{"formula": "TaGa3", "sg": "I4/mmm", "xc": "PBEsol", "volume [Å³ per atom]": 15.4, "expt.": "volume = 16.05 Å³/atom (diffraction)"}
{"formula": "ZrAl", "sg": "P4/mmm", "xc": "PBEsol", "shear sound speed (polycrystalline) [km s⁻¹]": 3.354, "Debye temperature Θ_D from the average sound velocity [K]": 418.3}
{"formula": "Al3RhO6", "sg": "R32", "xc": "r2SCAN+rVV10", "heat of formation [eV/atom]": -2.72}
{"formula": "Zr3Ru3P2S", "sg": "P-62m", "xc": "PBE", "volume [Å³ per atom]": 15.3}
{"formula": "wurtzite CdS", "xc": "revPBE+D3(BJ)", "heat of formation [eV/atom]": -0.72, "expt.": "formation enthalpy = -161.9 kJ/mol, or -0.839 eV/atom (hexagonal)"}
{"formula": "CaGaSiH", "sg": "P3m1", "xc": "PBEsol", "lowest optical phonon frequency at Γ (imaginary shown as negative) [cm^-1]": 161.0}
{"formula": "ErSF", "sg": "P4/nmm", "xc": "r²SCAN", "volume [Å³ per atom]": 15.7, "expt.": "volume = 15.94 Å³/atom (diffraction)"}
{"formula": "CoAl2CrO6", "sg": "R3", "xc": "r2SCAN+U", "heat of formation [eV/atom]": -2.56}
{"formula": "ordered Ba0.25Sr0.75S", "sg": "Pm-3m", "xc": "PBEsol", "reciprocal of the direction-averaged inverse hole effective mass [m_0]": 0.526, "G_Hill [GPa]": 31.66, "VRH Young's modulus [GPa]": 78.76, "max. Γ phonon freq. (computed cell) [cm^-1]": 229.4, "energy of mixing ΔE_mix (reference states: BaS and SrS, both in space group Fm-3m) [meV per atom]": 28.73, "ν_H": 0.244}
{"formula": "AgAl", "sg": "P-3m1", "xc": "PBEsol", "remark": "without LO-TO splitting", "top zone-centre optical mode [cm^-1]": 332}
{"formula": "AlSb", "sg": "F-43m", "case": "ε_[110] = +3%, uniaxial", "xc": "revPBE+D3", "volume [Å³ per atom]": 30.1, "expt.": "unstrained AlSb (F-43m): volume = 28.86 Å³/atom (diffraction)"}
{"formula": "MoFeGa6", "sg": "P4_12_12", "xc": "r²SCAN", "net magnetic moment μ [Bohr magnetons per atom]": 0.00}